DFT results

orthorhombic AuMo (Cmme) by PET-OMAD-S (machine-learned potential) => volume 16.1 Å³/atom
Ba2V3O8(OH) (P21/m) by r2SCAN+U => volume 13.7 Å³/atom [experiment: volume 13.62 Å³/atom (293 K, diffraction)]
stannite Ag₂Se₄SiZn by DFT-LDA => volume 22.7 Å³/atom
monoclinic O₉Si₄Sn (C2) by MACE-MPA-0 (machine-learned potential) => volume 11.5 Å³/atom
tetragonal Ta₂Si (ditantalum silicide) (I4/mcm) by r²SCAN => volume 16.0 Å³/atom
SrCrSi4O10 (P4/ncc) by SevenNet-0 (machine-learned potential) => volume 14.1 Å³/atom [experiment: volume 13.50 Å³/atom (diffraction)]
orthorhombic EuNiSi₂ (Cmcm) by GGA-PBEsol (remark: not the ground state) => volume 16.6 Å³/atom
CaAuLi (Imm2) by PET-OMAD-S (machine-learned potential) => volume 21.2 Å³/atom